PET-OMAD-S (machine-learned potential) gives zinc-blende AlAs (F-43m) a longitudinal speed of sound in a polycrystal of 5.608 km/s, a transverse speed of sound in a polycrystal of 3.146 km/s and an elastic Debye temperature of 367.0 K. In the lab, it shows a longitudinal speed of sound of 5.7 km/s (approximate, derived from GaAs/AlAs superlattice line frequencies with elastic model, along growth axis, Raman folded acoustic phonons) and a Debye temperature of 417 K (cubic, 300 K).
HSE06 predicts that BaCuSbSe3 (P21/m) has a volume of 27.3 Å³ per atom.
rev-vdW-DF2 gives monoclinic CLiSeY (C2/m) a density of 4.43 g/cm³ and a states at Fermi level of 0.23 per eV per atom.
LDA predicts that zinc-blende AlP (F-43m) has a volume of 20.2 Å³ per atom.
a learned potential, quasi-harmonic to first order, on a structure that the potential relaxed and DFT didn't predicts that tetragonal LaRu2Si2 (I4/mmm) has a mean linear thermal expansion at 300 K by a learned potential of 6.9 10⁻⁶/K, a mean linear thermal expansion from 300 to 1000 K by a learned potential of 7.4 10⁻⁶/K, a mean Grüneisen parameter at 300 K by a learned potential of 1.30, a thermal pressure coefficient at 300 K by a learned potential of 2.71 MPa/K, a thermal expansion along a at 300 K by a learned potential of 4.2 10⁻⁶/K and a thermal expansion along b at 300 K by a learned potential of 4.2 10⁻⁶/K.
HSE06@PBE predicts that the orthorhombic Ga2InN3(100) surface (Cmc2_1) (14.9 Å film) has a surface electron affinity of 4.58 eV.
r2SCAN predicts that monoclinic BIS3Tl4 (Cm) has a density of 6.29 g/cm³ and a cohesive energy of 3.26 eV/atom.
PBEsol gives trigonal AgPdSn2 (P-3m1) a volume of 21.0 Å³ per atom.
r2SCAN predicts that EuOs2P2 (I4/mmm) has a volume of 17.6 Å³ per atom.
HSE06 predicts that orthorhombic Cl3Li2Tl (Immm) has a theoretical least direct gap of 4.86 eV.
HSE06 predicts that hexagonal BOs (P-6m2) has a volume of 10.2 Å³ per atom.
r²SCAN+rVV10 gives orthorhombic KLi5Se3 (Imm2) (remark: without LO-TO splitting) a top optical phonon of 527 cm⁻¹.
r2SCAN predicts that cubic H2Mo (Fm-3m) has a Poisson's ratio (Hill average) of 0.306, a longitudinal speed of sound in a polycrystal of 6.750 km/s, a transverse speed of sound in a polycrystal of 3.567 km/s and an elastic Debye temperature of 618.4 K.
r2SCAN predicts that orthorhombic SiZr2 (Pnma) (no spin) has a volume of 19.8 Å³ per atom. Experimentally, SiZr2 (I4/mcm) has a volume of 19.39 Å³/atom (diffraction).
PBE predicts that double perovskite Ba2CuO6Te has an energy of formation of -1.74 eV per atom.
VASP (PBEsol with hybrid band edges) predicts that Ge–42% Si alloy with Ga and Sn concentrations of 10^20.35 and 10^20 cm⁻³ respectively, grown at 900 °C and a hydrogen partial pressure of 10^0 bar has a log10 of the holes per cm³ of 20.35, an acceptor level of 0.0228 eV, a log10 of the solubility per cm³ of 20.33 and a supersaturation of 0.0131 eV.
r2SCAN gives rhombohedral Ca3Cu2Ni7 (R-3m) a density of 6.34 g/cm³, an energy above competing phases of -2 meV/atom, a cohesive energy of 4.00 eV/atom and a states at Fermi level of 0.70 per eV per atom.
r²SCAN+U predicts that Co3Fe9O16 (P-4m2) has a largest atomic moment of 4.00 μB, a magnetisation of 1.04 T and a lead of parallel spins over the best other order of -95 meV per magnetic atom.
PET-OMat-S (machine-learned potential) gives tetragonal Al2NiRu (P4/mmm) (on the lattice of RuNiSi2) a lowest optical phonon at the zone centre (negative if imaginary) of 183.7 cm⁻¹.
PBEsol gives trigonal GaN3Sc2 (P-3m1) a mean electron mass of 0.38 electron masses.
r2SCAN gives orthorhombic BCo2V (Pnma) a volume of 9.6 Å³ per atom.
PBEsol predicts that TaHf2C3 (P-3m1) (remark: without LO-TO splitting) has a top optical phonon of 660 cm⁻¹.
r2SCAN gives rhombohedral BaH6Pt (R-3m) a net moment of 0.00 μB per atom.
r2SCAN gives cubic AsLi2Na (Fm-3m) a volume of 16.5 Å³ per atom.
LDA gives a 2D form of trigonal SSeW (P-3m1) (1 layer) a cleavage energy of 0.21 J/m².
r2SCAN gives cubic Ba2HgPb (Fm-3m) a net moment of 0.00 μB per atom.
G₀W₀@r²SCAN (with r²SCAN's spin-orbit coupling added) gives monoclinic GaO8P2Sb (C2) a theoretical least direct gap by G0W0 with spin-orbit coupling of 7.06 eV and a theoretical excess of the least direct gap over the band gap by G0W0 with spin-orbit coupling of 0.03 eV.
r²SCAN+rVV10 gives K3Mo2Br9 (P63/m) a density of 4.06 g/cm³, an energy above competing phases of -21 meV/atom and a cohesive energy of 3.32 eV/atom.
r2SCAN predicts that the orthorhombic KNb2O4(010) surface (Pmm2) (another cut) has a surface energy of 0.98 J/m².
LDA predicts that rhombohedral AsBGaSb (R3m) (remark: without LO-TO splitting) has a top optical phonon of 619 cm⁻¹.
PBEsol gives tetragonal AsB3N2 (I-4m2) (-0.8% biaxial strain in the (001) plane) a lattice constant a of 2.808 Å, a lattice constant c of 12.18 Å, a density of 4.683 g/cm³, a mean distance to the nearest neighbour of 1.690 Å, a shortest distance from As to its first shell of neighbours of 1.947 Å and a longest distance from As to its first shell of neighbours of 1.947 Å.
PBEsol gives hexagonal Bi5La3Li (P6_3/mcm) a density of 9.33 g/cm³ and a states at Fermi level of 0.61 per eV per atom.